DFT results

| compound | space group | case | functional | remark | result | observed |
|---|---|---|---|---|---|---|
| magnesium cadmium mercury telluride Mg2Cd2HgTe5 | R3m, No. 160 | -3.6% biaxial strain parallel to (0001), zero out-of-plane strain | HSEsol+SOC | - | computed VBM–CBM gap 1.20 eV | - |
| Hf6SeS5 | P-62m, No. 189 | - | PET-MAD-S 1.6 (machine-learned potential) | - | E_f -1.51 eV/atom | - |
| potassium mercury telluride K2HgTe2 | Ibam, No. 72 | Se_Te defect, on 1 of 12 sublattice sites | PBE0 | - | computed maximum gap around the Fermi energy 2.652 eV; computed energy of the lowest unoccupied state relative to the highest occupied state 2.652 eV | - |
| neptunium rhodium hydride NpRh3H | Pm-3m, No. 221 | - | r2SCAN meta-GGA | - | Np 6d PDOS per atom integrated over occupied states 2.7; centre of gravity of the occupied Np 6d states with respect to the Fermi energy -3.18 eV; Np 5f PDOS per atom integrated over occupied states 3.9; centre of gravity of the occupied Np 5f states with respect to the Fermi energy -1.07 eV; Rh 4d PDOS per atom integrated over occupied states 8.2; centre of gravity of the occupied Rh 4d states with respect to the Fermi energy -2.66 eV | - |
| amorphous Si2N2O | - | Eu on Si's site | HSE06 hybrid DFT | this method failed its lab check in oxides; a learned potential made the glass; the carrier often lies away from the defect | standard deviation of the (0/-1) charge transition level above the VBM across sites 0.33 eV | - |
| Zn3CdAs4P4 | P1, No. 1 | - | PET-MAD-S 1.6 (machine-learned potential) | - | polycrystalline transverse sound velocity 2.445 km/s; Debye temperature Θ_D from the average sound velocity 292.7 K | - |
| potassium thallium iodide K4TlI5 | I4/m, No. 87 | - | r²SCAN shifted to the HSE06 gap with spin–orbit coupling | - | n_o(589 nm) 1.93; c-axis refractive index at 589 nm 1.98 | - |
| dysprosium aluminum boride DyAlB4 | Cmmm, No. 65 | - | r2SCAN meta-GGA | - | G 163 GPa; Young's modulus 379 GPa | - |
| Cu2GeSe3 | Cc, No. 9 | electrons as charge carriers | HSE06 with spin–orbit coupling | - | 600 K Seebeck coefficient when doped to 1e+18 carriers per cubic centimeter -278 uV/K; 600 K Seebeck coefficient when doped to 1e+19 carriers per cubic centimeter -146 uV/K; 600 K Seebeck coefficient when doped to 1e+20 carriers per cubic centimeter -116 uV/K | - |
| intermetallic Sr3Rh2 | Cmmm, No. 65 | - | r2SCAN meta-GGA | - | saturation magnetisation μ_0M_s 0.043 T; spin polarization at the Fermi level 0.0 % | - |
| FrH2PO2 | Pnma, No. 62 | - | r2SCAN meta-GGA | - | electric field gradient (EFG) V_zz at francium nuclei 7.63 ×10²¹ V/m²; (V_xx − V_yy)/V_zz at the Fr site 0.73; electric field gradient (EFG) V_zz at phosphorus nuclei -2.31 ×10²¹ V/m²; (V_xx − V_yy)/V_zz at the P site 0.34; electric field gradient (EFG) V_zz at oxygen nuclei 7.13 ×10²¹ V/m²; (V_xx − V_yy)/V_zz at the O site 0.19 | - |
| intermetallic V5CrAl2 | I4/mmm, No. 139 | - | r2SCAN meta-GGA | - | mean Bader basin volume V_Bader of V 12.8 Å3; mean Bader basin volume V_Bader of Cr 14.2 Å3; mean Bader basin volume V_Bader of Al 15.4 Å3 | - |
| Nd3Fe5O12 garnet | - | ion: H, by: interstitial, directions: 3 | r²SCAN+U (on a learned potential's structures, which DFT didn't relax again where its forces were small, with any size correction from that potential's own relaxations) | - | activation barrier for interstitial hydrogen migration in three dimensions 0.49 eV | - |
| Imma BaAg2(011) on Fm-3m Au(111) | - | - | r²SCAN+rVV10 | - | ideal work of separation (W_sep) 1.80 J m-2; shortest interatomic distance across the interface 2.75 Å; work function difference (film minus the substrate) -2.93 eV | - |
| intermetallic VCrNi14 | P4/mmm, No. 123 | - | r2SCAN meta-GGA | - | ω_p 3.05 eV; Fermi velocity v_F (rms) 1.73 ×10⁵ m/s; ρ_0 × λ 11.4 ×10⁻¹⁶ Ω m²; minimum plasma frequency 2.58 eV; plasma frequency along the direction where it is highest 3.26 eV; resistivity scaling figure of merit ρλ for the best axis 10.4 ×10⁻¹⁶ Ω m² | - |
| Pd2CuSn4 | R-3m | +3.6% shear strain between [0001] and [1-100] | r2SCAN meta-GGA | - | softest optical mode frequency at q = 0 (negative if unstable) 48.19 cm-1 | - |
| cobalt manganese oxide Co2MnO6 | P-1, No. 2 | - | r²SCAN+U+rVV10 | - | ∂E_g/∂p -41.4 meV/GPa; computed volume deformation potential of the band gap a_V 1.96 eV; computed volume deformation potential of the minimum direct band gap 2.29 eV; fractional change in magnetic moment per fractional change in volume 0.16; modulus of hydrostatic compression 47.3 GPa | - |
| NaSbI4 | P2/c, No. 13 | temperature: 600, bands: hse06, carriers: holes, doping: 19 | strained cells' levels (r²SCAN, without spin-orbit coupling) | - | DP constant for holes 1.3 eV | - |
| Rb5NaAs2 | P63/mmc | - | r²SCAN with spin–orbit coupling | - | energy separation of the spin-split valence bands 0.00 meV; valence-band spin-splitting constant 0.00 eV Å; spin splitting Δ_CB 0.00 meV; CB spin-splitting coefficient α 0.00 eV Å | - |
| Cs2LiY(BH4)6 | Fm-3 | - | r2SCAN meta-GGA | - | max. phonon frequency 2510 cm-1; highest Γ-point LO phonon wavenumber 2510 cm-1; average phonon frequency 1043 cm-1; Debye temperature from the mean lattice vibrational frequency 2001 K; largest gap in the phonon spectrum 952 cm-1; zero-point energy (ZPE) 194.0 meV atom⁻¹ | - |
| C10H10N2O4 | P-1, No. 2 | - | r²SCAN+rVV10 | - | average volume per atom 9.4 Å³/atom | - |
| BaSe3 | P-421m | - | r²SCAN and r²SCAN+rVV10 | - | ε_s 13.3 | - |
| Rb2PdTeSe | Imm2 | - | r2SCAN meta-GGA | - | mass density 4.923 g/cm^3; average nearest-neighbor distance 2.962 Å; lattice parameter a 3.926 Å; b 10.50 Å; c-axis length 7.921 Å; average distance from the Te site to its 2 nearest neighbors 2.638 Å | - |
| La2Pd4Sb3As | P-4m2, No. 115 | - | r2SCAN meta-GGA | - | As 4p projected DOS at the Fermi level (states/eV per As atom) 0.28 | - |
| PaNbMoO6 | P-31c | - | r²SCAN+U | - | conduction-band effective mass parallel to the ab plane 3.8 m₀; effective electron mass in the c direction 2.7 m₀ | - |
| intermetallic HfZrMn4 | R3m, No. 160 | - | r2SCAN meta-GGA | - | unsigned on-site spin magnetic moment (Hf, w/ SOC) 0.49 μB; unsigned on-site spin magnetic moment (Zr, w/ SOC) 0.58 μB; unsigned on-site spin magnetic moment (Mn, w/ SOC) 3.05 μB; net μ_spin (SOC) 4.35 μB per formula unit | - |
| Cs2(OH)Cl | P2_1/m, No. 11 | - | G₀W₀@r²SCAN | - | computed fundamental band gap from G₀W₀ 6.96 eV | - |
| RbCrP2Se2S5 | C2, No. 5 | - | r²SCAN+rVV10 | - | m_e* along b 1.5 m₀; m_e* at 13° from a 12 m₀; electron effective mass m_e* at 13° from the (001) normal 15 m₀ | - |
| Ne | Fm-3m, No. 225 | - | mTASK | - | computed VBM–CBM gap 19.08 eV | Ne (Fm-3m): band gap = 21.58 eV (at an unstated temperature, by optical transmission, on a film) |
| weberite-type Ag2Te2O7 | - | - | r2SCAN meta-GGA | - | Te–O nearest-neighbor distance 1.86 Å; Ag–O nearest-neighbor distance 2.31 Å | - |
| ilmenite-type ZnTiO3 | R-3 | Ir substituting for Ti, 25% Ir | r2SCAN meta-GGA | - | lattice parameter a 5.079 Å; c-axis length 13.98 Å; average nearest-neighbor distance at the 6-coordinate dopant site 2.016 Å; per-atom volume change ΔV/V_0 1.086 % | - |
| K2MoOF5 | I4mm, No. 107 | - | BEEF-vdW | - | total magnetic moment per atom 0.11 μB per atom | - |